Simulation summary

Formula	Space group	System	Method	Average volume per atom [Å3/atom]	observed
CoRu3	P63/mmc	-	r2SCAN	13	-
K₄PaPu₃Te₈	R3̄m	-	r²SCAN+rVV10	37	-
Y₂CoAu	Amm2	-	r2SCAN	22	-
lanthanum chromium oxide (LaCrO₃)	R3̄c	-	r²SCAN+U	12	volume 11.79 Å³/atom (diffraction)
ScAsS	P4/nmm	-	r2SCAN	18	-
BaCuBSe3	C2/m	at 6 GPa	MACE-MPA-0 (machine-learned potential)	22	-
C₂₂H₃₄Al₂N₂	P1̄	-	r²SCAN+rVV10	9	-
LiSn₂SbTe₄	P2/m	-	r²SCAN+rVV10	30	-
BaMgO₂	P3₁21	-	MACE-MPA-0+D3(BJ) (machine-learned potential)	17	-
AgGa₂AsS₂	I4̄m2	-	HSE06	22	-
ordered Cd₀.₅Zn₀.₅Se₀.₂₅S₀.₇₅	C2	-	PET-MAD-S 1.6 (machine-learned potential)	23	-
Li₄OBr₂	I4/mmm	uniaxial [110] strain of +0.75%	HSE06	15	-
InAl2P3	I-4m2	at 4 GPa	PET-OMAD-S (machine-learned potential)	21	-
LaAu₃Si₂	P6/mmm	-	r2SCAN	20	-
Sc₄Pd₂AgGa	R3̄m	-	r2SCAN	19	-
Y3Co7Al2	R-3m	-	r2SCAN	15	-
La₆ScIn	P4/mmm	-	r2SCAN	34	-
ErMn₂	Cmcm	-	r2SCAN	19	ErMn2 (P63/mmc): volume 17.35 Å³/atom (diffraction)
Bi₂(SeO₃)₂(SeO₄)	C2/c	-	r2SCAN	15	volume 14.59 Å³/atom (173 K, diffraction)
pyrope (Mg₃Al₂Si₃O₁₂)	-	-	r2SCAN	9	volume 9.39 Å³/atom (300 K, diffraction)
ScHfP₂	R3̄m	-	r2SCAN	18	-
Ba3Ir	Cmcm	-	optB86b-vdW	40	-
Ag3Au3In	Ama2	-	r2SCAN	18	-
Li3NpHf2S6	C2/m	-	r2SCAN	19	-
TaNbMo	I4/mmm	-	HSE06	17	-
C₅H₁₇N₂NaO₁₁P₂	P1̄	-	r²SCAN+rVV10	9	volume 8.98 Å³/atom (193 K, diffraction)
Ba₂BiVN₄	P4mm	-	MACE-MPA-0 (machine-learned potential)	18	-
K₃Nb₂AsSe₁₁	Cc	-	PBE	30	volume 27.76 Å³/atom (diffraction)
cubic HfO2	Fm-3m	-	rVV10+U	11	volume 11.15 Å³/atom (diffraction)
tin (Sn)	Cmcm	-	PBEsol	38	Sn (I41/amd): volume 27.05 Å³/atom (diffraction)
C₁₅H₈FNO₂	P1̄	-	r²SCAN+rVV10	10	-
tin monoselenide (SnSe)	I4/m	-	r²SCAN+rVV10	33	SnSe (Fm-3m): volume 27.27 Å³/atom (diffraction)